{"compound": "zinc-blende GaP", "space_group": "F-43m", "method": "DFT-PBEsol", "compression modulus [GPa]": 85, "observed": "bulk modulus = 89 GPa (cubic)"}
{"compound": "Li₂MnSeS", "space_group": "I2₁2₁2₁", "method": "DFT (r2SCAN)", "highest magnetic moment on any atom [μ_B]": 4.16, "saturation magnetization [T]": 0.00, "E(lowest non-FM order) − E(FM) [meV per magnetic atom]": -107}
{"compound": "ordered In₀.₅Ga₀.₅Se₀.₅Te₀.₅", "space_group": "R3m", "system": "sheet, 2 layers", "method": "PET-OMAD-S+D3(BJ) (machine-learned potential)", "cleavage energy Ecl [J/m^2]": 0.51}
{"compound": "Mn₂Ni₄GaGe", "space_group": "R-3m", "system": "transition: Curie", "method": "PBE force theorem", "θCW (magnetic force theorem) [K]": 571, "magnon bandwidth from the magnetic force theorem [meV]": 94, "spin-wave stiffness D from the magnetic force theorem [meV Å²]": 293}
{"compound": "BaSr₃Sb₂O", "space_group": "I4mm", "method": "DFT (r2SCAN)", "ρ_calc [g cm⁻³]": 4.88, "energy of cohesion [eV per atom]": 4.04}
{"compound": "bromine chloride", "space_group": "P4₁22", "method": "r²SCAN+D4", "ρ_calc [g cm⁻³]": 3.11, "decomposition energy ΔEd (compound minus competing phases) [meV atom⁻¹]": 18}
{"compound": "(OV)⁰ centre in the 3C polytype of SiC", "method": "r²SCAN with broken-symmetry determinants", "energy of the singlet state above the triplet [eV]": 0.19}
{"compound": "Cs₂AuBi", "space_group": "Cmcm", "method": "r²SCAN+rVV10", "formation energy from the elements [eV per atom]": -0.54}
{"compound": "Mg2ZnN2", "space_group": "I4/mmm", "method": "DFT (r2SCAN)", "ρ_calc [g cm⁻³]": 3.97, "decomposition energy ΔEd (compound minus competing phases) [meV atom⁻¹]": 14, "energy of cohesion [eV per atom]": 3.50}
{"compound": "Y₂NPo", "space_group": "R-3m", "method": "r²SCAN+rVV10", "remark": "the magnetic order is undecided", "highest magnetic moment on any atom [μ_B]": 0.05, "saturation magnetization [T]": 0.04, "magnitude of the spin polarization at the Fermi level [%]": 0.0, "E(lowest non-FM order) − E(FM) [meV per magnetic atom]": 2}
{"compound": "YNiPt3Cu", "space_group": "P-6m2", "method": "a learned potential, on a structure that the potential relaxed and DFT didn't", "MLIP-relaxed volume (no DFT relaxation) [Å^3/atom]": 16.24, "MLFF formation energy E_form of the MLFF-optimised structure without DFT re-optimisation [eV per atom]": -0.600, "MLP-predicted formation energy with respect to competing phases for a structure relaxed by the MLP only, without DFT [meV atom⁻¹]": 74}
{"compound": "In₂GaPAs₂", "space_group": "I-4m2", "method": "r²SCAN+D3(BJ)", "calculated band gap [eV]": 0.59}
{"compound": "Sr₅Cu₆ThO₁₂", "space_group": "C2/m", "method": "r²SCAN+rVV10", "formation energy from the elements [eV per atom]": -2.15}
{"compound": "BaMg₄Cd₄", "space_group": "I4/mmm", "method": "r²SCAN+rVV10", "formation energy from the elements [eV per atom]": -0.18}
{"compound": "ordered ZrGe₀.₅Si₀.₅S", "space_group": "P-4m2", "method": "PET-OMat-S (machine-learned potential)", "polycrystalline shear modulus in the Voigt-Reuss-Hill approximation [GPa]": 84.76, "E_Hill [GPa]": 205.8, "C11 [GPa]": 225.4, "C12 [GPa]": 68.49, "C13 [GPa]": 68.50, "C33 [GPa]": 218.4}
{"compound": "K₂MnCl₅", "space_group": "P4/mmm", "system": "transition: Néel", "method": "PBE force theorem, Monte Carlo", "antiferromagnetic ordering temperature T_N (force theorem) [K]": 131}
{"compound": "PbHgF₄", "space_group": "R-3m", "system": "temperature: 300", "method": "PET-OMAD, anharmonic (SCPH), static frequency at 300 K (on a structure that the potential relaxed and DFT didn't)", "static frequency of the lowest-lying zone-centre optic mode at 300 K by SCPH with a machine-learning interatomic potential [cm⁻¹]": 47}
{"compound": "Hf3ZrO8", "space_group": "I-42m", "system": "neutral O vacancy (4-fold site), 24-atom cell, from the pure elements", "method": "SevenNet-l3i5 (machine-learned potential)", "ΔEf [eV]": 6.29}
{"compound": "InBN₂", "space_group": "P-4m2", "system": "-2% biaxial strain in the (001) plane", "method": "HSE06@PBE", "calculated band gap [eV]": 1.91}
{"compound": "rubidium hydroxide", "space_group": "Cmc2₁", "method": "DFT-PBE", "total magnetic moment per atom [μB/atom]": 0.00}
{"compound": "GaSb grown in a hydrogen ambient (10^−1 bar, 700 °C, anion share 0.7) with Zn at a doping level of 10^19.95 cm⁻³ and given a post-growth anneal at 400 °C", "method": "r²SCAN", "remark": "in holes, at the solubility limit", "log10 of the doping limit in cm⁻³": 20.81}
{"compound": "B1 potassium fluoride", "system": "at 10 GPa", "method": "DFT-PBE", "average volume per atom [Å^3/atom]": 16.2, "observed": "KF (Fm-3m) at ambient pressure: volume = 19.11 Å³/atom (diffraction)"}
{"compound": "Ca3CoNi8", "space_group": "R-3m", "method": "DFT (r2SCAN)", "ρ_calc [g cm⁻³]": 6.28, "decomposition energy ΔEd (compound minus competing phases) [meV atom⁻¹]": 45, "energy of cohesion [eV per atom]": 4.08, "density of states at the Fermi energy [per eV per atom]": 0.63}
{"compound": "Cd₂SnSe₄", "space_group": "I-4", "method": "hybrid DFT (HSE06)", "formation energy from the elements [eV per atom]": -0.60}